First-principles data

In the lab, Ba3In2O6 (I4/mmm) shows a band gap of 2.8 eV (tetragonal, powder). When Ba$_{3}$In$_{2}$O$_{6}$ (barium indium oxide) [I4/mmm] is calculated with r2SCAN, the calculated band gap is 1.36 eV.
When Th2P2Se [P-3m1] is calculated with M06-2X, the calculated band gap is 2.68 eV.
We ran r2SCAN on indium gallium zinc oxide (ZnInGaO$_{4}$) [R3m] (at 600 K) and found that its lattice thermal conductivity (a) is 11 W/(m K), its lattice thermal conductivity (b) is 11 W/(m K) and its lattice thermal conductivity (c) is 7.4 W/(m K).
We ran r2SCAN with spin–orbit coupling on n-type conduction in CaY$_{2}$F$_{8}$ (calcium yttrium fluoride) [Fmm2] and found that its Seebeck coefficient at 600 K (doping 1e+18 per cm³) is -526 μV/K, its Seebeck coefficient at 600 K (doping 1e+19 per cm³) is -330 μV/K, its Seebeck coefficient at 600 K (doping 1e+20 per cm³) is -149 μV/K and its Seebeck coefficient at 600 K (doping 1e+21 per cm³) is -53 μV/K.
We ran SOGGA11 on intermetallic InPtPd$_{2}$ [P4/mmm] and found that its lowest optical phonon at the zone centre (negative if imaginary) is 100.3 cm⁻¹.
When Mg4AuGa3 [P4/mmm] is calculated with r2SCAN, the states at Fermi level with spin-orbit coupling is 0.29 per eV per atom.
We ran r2SCAN on AlB$_{2}$LuO$_{6}$ [R$\bar{3}$] and found that its calculated least direct gap is 6.54 eV.
We ran r2SCAN on Tl2Pb2O3 [P21/c] and found that its formation energy is -0.92 eV/atom.
When CaGeSe$_{2}$ [Pmn2$_{1}$] (at 300 K) is calculated with r2SCAN+rVV10, the frequency below which heat is carried in 100 nm grains (50%) is 97 cm-1 and the frequency below which heat is carried in 100 nm grains (90%) is 203 cm-1.
We ran r2SCAN+U on BiFeMnO$_{6}$Sr [R3] (at 300 K) and found that its lattice thermal conductivity (a) is 2.7 W/(m K), its lattice thermal conductivity (b) is 2.7 W/(m K) and its lattice thermal conductivity (c) is 2.8 W/(m K).
We ran HSE06 on Li2CdGeSe3Te [Cm] and found that its calculated smallest direct gap is 1.968 eV.
When MgCdHg$_{2}$Se$_{4}$ (magnesium cadmium mercury selenide) [R3m] (R3m order with 20% unlike pairs) is calculated with HSE06, the volume is 28.6 Å³/atom.
When a $\mathrm{H_{i}}$ center in Zn$_{4}$BeS$_{5}$ (zinc beryllium sulfide) [I$\bar{4}$m2] is calculated with DD-RSH-CAM, the transition level above valence band (+1/-1) is 2.63 eV and the transition level below conduction band (+1/-1) is 1.83 eV.
When ScNi2Ga [Fm-3m] is calculated with r2SCAN, the shear modulus is 57 GPa and the Young's modulus is 151 GPa.
When Y6AlSb2 [P-62m] is calculated with r2SCAN+rVV10, the mean Bader basin volume (Y) is 21.0 Å³, the mean Bader basin volume (Al) is 39.9 Å³ and the mean Bader basin volume (Sb) is 43.8 Å³.
We ran r2SCAN on the 193Ir Mössbauer spectrum of V2Rh9Ir [P4/mmm] and found that its isomer shift against Ir metal (Ir) is 0.67 mm/s.
We ran r2SCAN on S$_{4}$SeY$_{5}$ [C2/m] and found that its elastic constant (C11) is 134 GPa, its elastic constant (C12) is 90.1 GPa, its elastic constant (C13) is 61.7 GPa, its elastic constant (C22) is 154 GPa, its elastic constant (C23) is 40.8 GPa and its elastic constant (C33) is 184 GPa.
When Mn$_{2}$RuAuSb$_{2}$ (manganese ruthenium gold antimonide) [P$\bar{4}$m2] is calculated with PBEsol, the net magnetic moment is 1.18 μB/atom.
When monolayer PbI$_{2}$ stacked on monolayer SbI$_{3}$ is calculated with r2SCAN+rVV10, the binding energy is 8.55 meV/Å² and the spacing is 3.772 Å.
When Ag2HgSnTe2Se2 [C2] is calculated with r2SCAN+rVV10, the elastic constant (C11) is 48.6 GPa, the elastic constant (C12) is 30.6 GPa, the elastic constant (C13) is 25.0 GPa, the elastic constant (C22) is 46.7 GPa, the elastic constant (C23) is 34.2 GPa and the elastic constant (C33) is 54.9 GPa.
When intermetallic Zr$_{6}$NbIn$_{5}$ [Cmmm] is calculated with r2SCAN, the interband ε2 (3 eV) is 16 and the interband ε2 (5 eV) is 10.
We ran r2SCAN with spin–orbit coupling on intermetallic Fe$_{6}$Co [R$\bar{3}$] and found that its spin magnetisation is 2.54 T.
We ran r2SCAN with spin–orbit coupling on valence-band holes in BaZrN$_{2}$ (barium zirconium nitride) [P4/nmm] and found that its Seebeck coefficient at 900 K (doping 1e+18 per cm³) is 748 μV/K, its Seebeck coefficient at 900 K (doping 1e+19 per cm³) is 552 μV/K, its Seebeck coefficient at 900 K (doping 1e+20 per cm³) is 359 μV/K and its Seebeck coefficient at 900 K (doping 1e+21 per cm³) is 188 μV/K.
When AsNaS$_{2}$ [P2$_{1}$/c] is calculated with HSE06+D3, the formation energy is -0.70 eV/atom.